Computed values

Compound; Symmetry; Case; Functional; Remark; Phonon-limited resistivity at 300 K [μΩ cm]; expt.
rock-salt ZrN; Fm-3m; -2.25% biaxial strain in the (001) plane, other dimensions held; r²SCAN; -; 12; unstrained ZrN (NaCl type, Fm-3m): resistivity = 13.6 μΩ cm (298 K)
CSiTaW; P3m1, trigonal; on the lattice of WMoCSi; GGA-PBEsol; doubtful; 79; -
CsCl-type CuSc; -; -; GGA-PBEsol; -; 22; -
C3HfTa2; P-3m1, trigonal; -; GGA-PBEsol; -; 17; -
AgAlNa; Cmcm, orthorhombic; -; GGA-PBEsol; -; 10; -
yttrium hexaboride; Pm-3m, cubic; at 7.5 GPa; GGA-PBEsol; -; 37; YB6 (Pm-3m) at ambient pressure: resistivity = 40.5 μΩ cm (polycrystal, 295 K)
PtCu; Pmmn; -; GGA-PBEsol; -; 10; -
AlMoTiW; F-43m, cubic; -; GGA-PBEsol; doubtful; 96; -
Ga3Ir2Ti3; P-62m, hexagonal; -; GGA-PBEsol; -; 77; -
ILa2Ni2; P21/m, monoclinic; -; r²SCAN; -; 149; -
RuIrAgMo; P3m1; on the lattice of RuIrAgCu; GGA-PBEsol; -; 12; -
L12 scandium trialuminide; -; at 5 GPa; r²SCAN; -; 5; -
4H-Ag; P63/mmc; -3% biaxial strain in the (0001) plane; GGA-PBEsol; -; 2; unstrained Ag (fcc, Fm-3m): resistivity = 1.6 μΩ cm (293 K)
B2 MgSc; Pm-3m; -; r²SCAN; -; 22; -
YCdIn2; P4/mmm; -; r²SCAN; -; 12; -
InPt2Y; P63/mmc, hexagonal; -; GGA-PBEsol; -; 22; -
cubic Laves phase Al2Lu; -; -; r²SCAN; -; 21; -
hcp zinc; -; at 5 GPa; GGA-PBEsol; -; 4; Zn (hcp, P63/mmc) at ambient pressure: resistivity = 5.92 μΩ cm (293 K)
epsilon-dititanium nitride; P42/mnm, tetragonal; +0.8% uniaxial strain along [110]; GGA-PBEsol; -; 22; -
W2PdB2; Immm; -; GGA-PBEsol; -; 30; -
C2O2RbZr3; P3m1, trigonal; -; r²SCAN; -; 22; -
Ga2PdTh; Cmcm, orthorhombic; -; GGA-PBEsol; -; 23; -
GeSbTi; P4/nmm, tetragonal; -; GGA-PBEsol; -; 21; -
PtCu3; Pm-3m; at 6 GPa; GGA-PBEsol; doubtful; 3; PtCu3 (Pm-3m) at ambient pressure: resistivity = 2.7 μΩ cm (298 K, ordered, phonon part only)
Au2Ba; P6/mmm, hexagonal; +1% biaxial strain in the (10-10) plane; GGA-PBEsol; -; 19; -
Al3Pt2; P-3m1, trigonal; -; GGA-PBEsol; -; 6; -
Cu2Li; I4/mmm, tetragonal; -; GGA-PBEsol; -; 4; -
rocksalt titanium nitride; -; -; GGA-PBEsol; -; 14; resistivity = 25 μΩ cm (bulk)
MoNbTa; I4mm, tetragonal; -; r²SCAN; -; 12; -
LiPdH2; R-3m; -; r²SCAN; -; 3; -
GeNbTa; P3m1, trigonal; -; GGA-PBEsol; -; 28; -
3R-calcium disilicide; -; -; GGA-PBEsol; -; 35; resistivity = 33.2 μΩ cm (3-layer polytype, polycrystal, 273 K)